Laboratory data

composition & method & conventional cell volume \\
\hline
BaAg2GeSe4 (I222, 16 atoms per cell, diffraction) & experiment & 423.1 Å³, or 26.44 Å³ per atom \\
K2CuPbN6O12 (Fm-3, 88 atoms per cell, diffraction) & experiment & 1208 Å³, or 13.73 Å³ per atom \\
FeH9C5Br4N2 (P21, 42 atoms per cell, 300 K, diffraction) & experiment & 654.8 Å³, or 15.59 Å³ per atom \\
Ni3Si (L1_2, Pm-3m, 4 atoms per cell) & experiment & 42.76 Å³, or 10.69 Å³ per atom \\
CeIrAl4Si2 (tetragonal, EuIrAl4Si2-type, P4/mmm, 8 atoms per cell, powder XRD) & experiment & 144.3 Å³, or 18.04 Å³ per atom \\
Li3Fe2(PO4)3 (rhombohedral (NASICON type), R-3, hexagonal axes, 120 atoms per cell) & experiment & 1345 Å³, or 11.21 Å³ per atom \\
La2O3 (hexagonal, P-3m1, Z = 1, precipitate in Ti alloy) & experiment & 82.41 Å³, or 16.48 Å³ per atom \\
ZrS2 (CdI2 type, P-3m1, 3 atoms per cell) & experiment & 69.22 Å³, or 23.07 Å³ per atom \\
PrTlPd (P-62m, 9 atoms per cell, diffraction) & experiment & 209.4 Å³, or 23.27 Å³ per atom \\
Rb3U3Ge2O13 (P-62c, Z = 2, 293 K, diffraction) & experiment & 700.5 Å³, or 16.68 Å³ per atom \\
C18H20N2NiO4 (P-1, Z = 1, 100 K, diffraction) & experiment & 398.5 Å³, or 8.85 Å³ per atom \\
PuO2 (fluorite, Fm-3m, 12 atoms per cell, 298 K) & experiment & 157.5 Å³, or 13.12 Å³ per atom \\